DFT results

According to r2SCAN+rVV10, Sr(OH)Cl·4H2O [P-1, triclinic] has a mean Bader charge (Sr) of 1.69 e, a mean Bader charge (O) of -1.28 e, a mean Bader charge (H) of 0.61 e and a mean Bader charge (Cl) of -0.79 e.

According to PBEsol, MgCdRh8Zn4Si2 [I4/mmm, tetragonal] ([001]–[100] shear strain: +4.5%) has a density of states within about 0.4 eV of the Fermi level of 0.346 states/eV per atom, an energy relative to the unstrained cell of 9.100 meV/atom and a shear stress of 4.819 GPa.

At the HISS+SOC level, Na2HfSO6 [R-3, rhombohedral] shows a bulk modulus of 196 GPa.

At the HSE06 level, C14H8ClCuN5O4 [Cc, monoclinic] shows a sizes of the largest moments within atomic spheres (Cu) of 0.74 μB.

At the a dielectric-dependent hybrid with spin–orbit coupling level, the AgTa0.5Nb0.5O3/PbTiO3 heterojunction grown on PrScO3(001) shows a hole barrier from the first layer into the second of -0.434 eV, a calculated first layer's gap of 2.628 eV and a calculated second layer's gap of 2.304 eV.

According to r2SCAN, MgPd5Zn2 [I4/mmm] has a phonon energy below which half of the resistivity at 77 K lies of 12 meV.

At the r2SCAN level, Co2NbIn [Fm-3m, cubic] shows a plasma frequency of 2.96 eV, a rms Fermi velocity of 4.86 ×10⁵ m/s, a resistivity times mean free path of 27.9 ×10⁻¹⁶ Ω m² and a spin polarisation of current of 100 %.

At the r2SCAN level, VMnGa5 [Cmmm, orthorhombic] shows a density of 7.19 g/cm³, an energy above competing phases of 27 meV/atom, a cohesive energy of 3.37 eV/atom and a states at Fermi level of 0.25 per eV per atom.

At the r2SCAN level, AlCu [P6/mmm, hexagonal] (remark: doubtful: the k-mesh, or the interpolation on it, may be too coarse) shows a lattice constant c of 4.137 Å.

According to r2SCAN with HSE06 band edges, an aluminum dopant on a magnesium site (Al_{Mg}) in wolframite-type MgWO4 (at the allowed chemical potentials that minimize its formation energy) (remark: further charges may be stable) has a formation energy with Fermi level at valence band top (charge +1) of -3.04 eV and a formation energy with Fermi level at valence band top (charge 0) of 0.94 eV.

According to r2SCAN, zircon-type GdVO4 has a bulk modulus of 134 GPa. Experimentally, it has a bulk modulus of 114.6 GPa (powder, ultrasonic measurements).

At the r2SCAN+rVV10 level, ordered Cd0.5Zn0.5Te [R3m, rhombohedral] shows an electrons per atom (filled shells, Cd 4d) of 10, a band centre from the valence band top (filled shells, Cd 4d) of -8.42 eV, an electrons per atom (filled shells, Zn 3d) of 10, a band centre from the valence band top (filled shells, Zn 3d) of -6.94 eV, an electrons per atom (filled shells, Te 5s) of 1.9 and a band centre from the valence band top (filled shells, Te 5s) of -11.05 eV.

According to r2SCAN, Pb3Cu3(PO4)4 [C2/c, monoclinic] has a nearest neighbours (P–O) of 1.52 Å, a nearest neighbours (Cu–O) of 1.91 Å and a nearest neighbours (Pb–O) of 2.35 Å.

According to r2SCAN+rVV10, Ca2ZnN2 (001) on top of BiOI (001) has a work of separation of 0.50 J/m² and a shortest distance across of 3.33 Å.

According to r2SCAN with HSE06 band edges, ZrB12 on top of AlN (000-1) (remark: this method failed its lab check) has an electron barrier of 1.56 eV and a hole barrier of 4.04 eV.

At the HSE06 with spin–orbit coupling level, conduction-band electrons in Li2Nb4O11 [C2/c, monoclinic] shows a Seebeck coefficient at 300 K (doping 1e+18 per cm³) of -632 μV/K, a Seebeck coefficient at 300 K (doping 1e+19 per cm³) of -434 μV/K, a Seebeck coefficient at 300 K (doping 1e+20 per cm³) of -241 μV/K and a Seebeck coefficient at 300 K (doping 1e+21 per cm³) of -67 μV/K.

At the PET-MAD-S 1.6 (machine-learned potential) level, Hg2Zn2Se3Te [Cm] (+1.2% biaxial strain in the (001) plane) shows a lowest optical phonon at the zone centre (negative if imaginary) of 20.82 cm⁻¹.

According to r2SCAN+rVV10, AuGe2Se2 [C2/m, monoclinic] has an interband ε2 (0.5 eV) of 9.3, an interband ε2 (0.75 eV) of 10, an interband ε2 (1 eV) of 11, an interband ε2 (1.25 eV) of 7.9, an interband ε2 (1.5 eV) of 7.4 and an interband ε2 (2 eV) of 16.

According to r2SCAN+rVV10, C12H22O2 [P2_1, monoclinic] has an electrons per atom (filled shells, C 2p) of 3.0, a band centre from the valence band top (filled shells, C 2p) of -4.20 eV, an electrons per atom (filled shells, H 1s) of 0.7, a band centre from the valence band top (filled shells, H 1s) of -4.89 eV, an electrons per atom (filled shells, O 2p) of 4.8 and a band centre from the valence band top (filled shells, O 2p) of -3.70 eV.

According to r2SCAN, K3Mg2US6 [C2/m, monoclinic] has a nearest neighbours (U–S) of 2.64 Å, a nearest neighbours (Mg–S) of 2.66 Å and a nearest neighbours (K–S) of 3.15 Å.

At the HSE06 level, C5H8ClN3 [C2/m, monoclinic] shows a calculated band gap of 3.72 eV.

According to rMS-RPBEl, Hf6CoGa2 [P-62m] (at 8 GPa) has a density of states within about 0.2 eV of the Fermi level of 1.049 states/eV per atom.

At the r2SCAN+rVV10 level, YMg (110) on top of rhombohedral Ga2O3 (01-12) shows a shortest distance across of 2.03 Å and an interface dipole of 0.04 eV.

According to r2SCAN+rVV10, MgAl2O4 (100) on top of Ba2ZnN2 (001) has a shortest distance across of 1.81 Å.

According to HSE06@PBE, ZrSe2 [I-42d, tetragonal] has a calculated band gap of 2.40 eV. Measurements on ZrSe2 (P-3m1) find a band gap of 1.18 eV.

At the r2SCAN+rVV10 level, Hf0.83Pb0.12Si0.05O1.88 glass (remark: a learned potential made the glass) shows a Cahill-Pohl minimum thermal conductivity at 300 K of 0.83 W/(m K), a Cahill-Pohl minimum thermal conductivity at high temperature of 0.91 W/(m K), a longitudinal speed of sound of 4.38 km/s and a transverse speed of sound of 2.36 km/s.

At the r2SCAN+U level, V2SiO4 [Fd-3m, cubic] (at a temperature of 600 K) shows a lattice thermal conductivity of 17 W/(m K), an isotopically pure lattice thermal conductivity of 17 W/(m K), a lattice thermal conductivity in 100 nm grains of 11 W/(m K), a lattice thermal diffusivity of 4.7 mm²/s, an isochoric heat capacity of 3.70 MJ/(m³ K) and a heat capacity weighted anharmonic linewidth percent of frequency of 1.7.

According to LDA, an antimony dopant on a selenium site (Sb_{Se}) (site 4 of 7) in Pb6Sn2Se7Te [Pm, monoclinic] (site fraction 1/14) has a calculated gap between filled and empty levels of 0.000 eV.

According to r2SCAN+rVV10, CrH16C8O2Br2 [P-1] has a distance to the next valence band of its spin of 0.83 eV.

According to HSE06, BaZn2Si [R3m, rhombohedral] has a volume of 24.7 Å³ per atom.

At the r2SCAN level, VCo9Al2 [P4/mmm] shows a states at the Fermi level per eV per atom of its element (V 3d) of 0.66, a states at the Fermi level per eV per atom of its element (Co 3d) of 0.72 and a states at the Fermi level per eV per atom of its element (Al 3p) of 0.35.

According to r2SCAN, LaHfPt [P4/nmm, tetragonal] has a calculated band gap with spin-orbit coupling of 0.00 eV.